Simulation summary

Pb5Zr3Ti2O15 (space group Cm) by r2SCAN meta-GGA -> refractive index for light polarized at θ = 11° from z and φ = 180° from x 2.356, refractive index for light polarized at θ = 79° from z and φ = 0° from x 2.446, refractive index for polarisation parallel to the b-axis 2.460 [lab value: PbZr0.6Ti0.4O3 (alloy, R3m): refractive index 2.45 (film, at 800 nm, ellipsometry)]
BaAl(BO3)F2 (space group P-62c) by HSE06 hybrid DFT -> calculated min. direct gap 8.40 eV [lab value: optical gap 7.52 eV (UV absorption edge)]
TiRuPtZn (space group F-43m) by r2SCAN meta-GGA -> unscreened plasma frequency 2.00 eV, v<sub>F</sub>,rms 4.99 ×10⁵ m/s, resistivity–mean free path product (ρλ) 63.6 ×10⁻¹⁶ Ω m²
η-AuSn<sub>4</sub> (space group #68), (001) face, 13.0 Å thick layer by DFT (PBEsol) (remark: doubtful) -> near-Fermi-level density of states (DOS, window half-width ≈ 0.2 eV) 0.477 states/eV per atom
orthorhombic Ca<sub>2</sub>GaMnO<sub>5</sub> (space group #46), V<sub>Ca</sub> (q = 0) center, Ca-rich growth conditions by r2SCAN+U -> defect formation energy (no ionic relaxation) 8.50 eV, net moment change -2 μB
orthorhombic AsCa<sub>2</sub>PZn (space group #36) by HSE06 hybrid DFT -> calculated min. direct gap 1.84 eV, calculated band-gap energy (incl. SOC) 1.58 eV
tetragonal Co<sub>2</sub>Pt (space group #141) by r2SCAN meta-GGA -> shear modulus μ 95.0 GPa, Young's modulus (Y) 250 GPa, Poisson's ratio (μ) 0.31, density ρ 13.8 g/cm^3, K 223 GPa, Ranganathan–Ostoja-Starzewski anisotropy index 1.1
monoclinic AlGaPSb (space group #6), Sn<sub>Al</sub> center (site 1 of 3), 1/12 substitution by r2SCAN meta-GGA -> substitutional energy 1.8 eV
orthorhombic CdCu<sub>2</sub>GeSe<sub>4</sub> (space group #31), Co<sub>Cu</sub> center by r2SCAN with HSE06 band edges -> number of singly occupied orbitals in the +1 charge state 3, number of singly occupied orbitals in the 0 charge state 2
trigonal Al<sub>2</sub>Fe<sub>3</sub>Pb (space group #164) by LDA (VWN) -> net magnetization 0.2 μ_B/atom
Cs<sub>2</sub>S(100) [Pnma]/Si(100) [Fd-3m] heterostructure by r2SCAN+rVV10 with HSE06 band edges -> valence band offset (Cs<sub>2</sub>S relative to Si) -1.36 eV, conduction band offset (Cs<sub>2</sub>S relative to Si) 0.739 eV
Al5N2SbP2 (space group Cm) by MACE-MPA-0 (machine-learned potential) -> formation energy from the elements -0.6 eV per atom